Computed values

1. Ba2OTe (space group P4/nmm, no. 129), (001) biaxial strain, ε = -3%: MACE-MPA-0+D3(BJ) (machine-learned potential) energy relative to the unstrained cell 19.60 meV/atom, mean in-plane stress, positive in tension -3.465 GPa
2. Zr2Li6O7 (space group C2/c, no. 15): r²SCAN rms displacement at 298 K (Li, a) 0.108 Å, rms displacement at 298 K (Li, b) 0.110 Å, rms displacement at 298 K (Li, c) 0.119 Å, rms displacement at 298 K (Zr, a) 0.061 Å, rms displacement at 298 K (Zr, b) 0.059 Å, rms displacement at 298 K (Zr, c) 0.060 Å
3. amorphous Ta0.6Si0.4O2.3 on GaN: r2SCAN with hybrid band edges (remark: a learned potential made the glass) hole barrier 1.401 eV
4. C10H15LiO2S (space group P-1, no. 2): r2SCAN+rVV10 elastic constant (C44) 6.3 GPa, elastic constant (C55) 8.5 GPa, elastic constant (C66) 4.2 GPa, elastic constant (C14) 0.2 GPa, elastic constant (C15) 7.5 GPa, elastic constant (C16) -0.1 GPa
5. MnCo2Se4 (space group Fd-3m, no. 227), at T = 600 K: r²SCAN frequency below which heat is carried (50%) 52 cm-1, frequency below which heat is carried (90%) 130 cm-1
6. PdZnLa2O6 (space group P21/c, no. 14): r²SCAN bulk modulus 160 GPa
7. C15 Ru2Th: r²SCAN volume 18.6 Å³/atom; vs observed: volume 18.67 Å³/atom (diffraction)
8. CrSr5N5 (space group C2/m, no. 12): r²SCAN electrons outside the atoms per formula unit 0.42
9. AuCuBaP (space group P4/nmm, no. 129): r²SCAN states at the Fermi level per eV per atom of its element (Ba 5d) 0.27, states at the Fermi level per eV per atom of its element (Cu 3d) 0.35, states at the Fermi level per eV per atom of its element (Au 5d) 0.038, states at the Fermi level per eV per atom of its element (P 3p) 0.78
10. Ru2CoBa3O9 (space group P-3m1, no. 164): r2SCAN+U mean phonon frequency (Ba) 114 cm-1, mean phonon frequency (Co) 192 cm-1, mean phonon frequency (Ru) 259 cm-1, mean phonon frequency (O) 387 cm-1
11. Rh2Pt3Sn (space group Fddd): r²SCAN sizes of spin moments (with spin-orbit coupling, Rh) 0.46 μB, sizes of spin moments (with spin-orbit coupling, Pt) 0.17 μB, net spin moment (with spin-orbit coupling) 1.35 μB per formula unit
12. inverse weberite MnFeF5·2H2O: r2SCAN+U mean phonon frequency (Mn) 195 cm-1, mean phonon frequency (Fe) 279 cm-1, mean phonon frequency (O) 378 cm-1, mean phonon frequency (H) 1672 cm-1, mean phonon frequency (F) 275 cm-1